First-principles data

At the r2SCAN level, Ni2In-type BaH2 shows a formation enthalpy of -0.62 eV per atom. Experiment gives BaH2 (orthorhombic, Pnma) a formation enthalpy of -171.5 kJ/mol (298 K).

At the PBEsol level, Y4P3S (space group Pm-3m) shows a volumetric mass density of 4.627 g/cm³, an average nearest-neighbor distance of 2.783 Å, a lattice parameter along the a axis of 5.567 Å, an average distance between S and its 6 nearest neighbours of 2.783 Å and an average distance between P and its 6 nearest neighbours of 2.783 Å.

According to PBEsol, rutile O2Sn (space group No. 136) (+1% uniaxial strain along [001], other dimensions held) has an average nearest-neighbor distance of 2.070 Å, a shortest O–X distance (X in the first shell) of 2.070 Å and a longest center-to-vertex distance in the O coordination polyhedron of 2.084 Å.

At the HSE06 level, C2N2S2Sn (space group No. 2) shows a theoretical band gap E_g of 3.16 eV. Experiment gives C2N2S2Sn (P-1) an optical gap of 3.37 eV (powder, diffuse reflectance).

At the LDA level, PbGaGeH (space group P3m1) shows a density of electronic states g(E) within roughly 0.2 eV on either side of the Fermi level of 0.147 states/eV per atom.

At the PET-OMAD, anharmonic (SCPH), on a structure that the potential relaxed and DFT didn't level, defect chalcopyrite HgIn2Se4 (temperature: 300) shows a lowest static phonon frequency in the supercell at 300 K (SCPH, machine-learned potential) of 20 cm-1, a static-limit frequency of the lowest-lying mode that doubles the unit cell, from SCPH at 300 K with a machine-learned force field of 27 cm-1, a lowest static optical phonon frequency at Γ, if that mode is polar (SCPH, ML potential, 300 K) of 42 cm-1, a SCPH anharmonicity score at 300 K computed with a machine-learned interatomic potential of 0.26, a F_vib(300 K, SCPH, MLIP) of -55.1 meV/atom and a SCPH stabilisation temperature with a machine-learned force field of 0.0 K.

According to PBEsol, MgZnTe2 (space group P-4m2) has a lowest zone-center optical phonon frequency (negative if imaginary) of 52.90 cm-1, a κ_l,avg (300 K) of 9.737 W/m·K, a κ_lat ⊥ c at 300 K of 10.34 W/m·K, a κ_L along the c axis at 300 K of 8.528 W/m·K and a directionally averaged lattice thermal conductivity at 300 K without isotope scattering of 10.07 W/m·K.

According to DD-r2SCANH with spin-orbit coupling, HfGeO4 (space group I41/a) has a theoretical band gap E_g of 7.20 eV.

According to PBEsol, GeMgN2 (space group No. 156) has a lattice parameter along the a axis of 3.209 Å, a lattice constant c of 5.369 Å, a volumetric mass density of 4.333 g/cm³, an average nearest-neighbor distance of 1.875 Å, a shortest Mg–X distance (X in the first shell) of 1.987 Å and a longest center-to-vertex distance in the Mg coordination polyhedron of 2.148 Å. As measured, GeMgN2 (Pna21) has a density of 4.41 g/cm³ (X-ray density, X-ray powder diffraction).

At the PBE level, a (010) slab of baddeleyite (O2Zr) (7.8 Å film) shows a conduction band minimum below the vacuum level of 1.66 eV. When O2Zr (phase not stated) is measured, the surface electron affinity is 2.07 eV.

At the r2SCAN+rVV10 level, BaBr6Pt (space group No. 216) shows a maximum eigenvalue of the hole effective-mass tensor of 1.44 mₑ, a vertical energy spacing from the valence band edge to the next band below of 0.00 eV, a minimum CB to CB+1 separation ΔE_min around the CBM of 1.30 eV, a minimum splitting between the top two valence bands near the VBM of 0.00 eV, a maximum electron or hole effective mass over all directions of 1.44 mₑ and a DOS effective mass (electron or hole, whichever is larger) of 5.51 mₑ.

At the r2SCAN level, Hf5Sn3 (space group No. 193) shows a volumetric mass density of 11.88 g/cm³, an energy relative to the most stable decomposition products of -41 meV/atom, a cohesive energy E_c of 5.63 eV per atom and an electronic DOS g(E_F) of 0.45 per eV per atom.